Compound; Functional; Result; experimental value
vacancy-ordered double perovskite cesium hexachloroplatinate(IV); r²SCAN+rVV10; "maximum zone-center phonon frequency without the nonanalytic correction 333 cm-1; ν (strongest IR line) 320 cm-1; strongest IR peak intensity normalized to the sum of all IR intensities 72 %; integrated molar absorption coefficient of the strongest IR line 324 km/mol per formula unit; total IR intensity per unit volume 1.73 km/mol per Å³"; highest zone-centre phonon = 338.9 cm⁻¹ (low-temperature Raman)
CsGaS2-mC16; r²SCAN+rVV10; "maximum zone-center phonon frequency without the nonanalytic correction 393 cm-1; frequency of the most intense Raman mode in the 120–400 cm⁻¹ range 352 cm-1; Raman efficiency of the most intense line between 120 and 400 cm⁻¹ 398.7 10⁻⁹ per cm and steradian; total Raman dS/dΩ (non-LO modes, 120–400 cm⁻¹) 706.7 10⁻⁹ per cm and steradian; area of the most intense Raman band in the 120–400 cm⁻¹ range as a percentage of the full-spectrum area 47 %"; -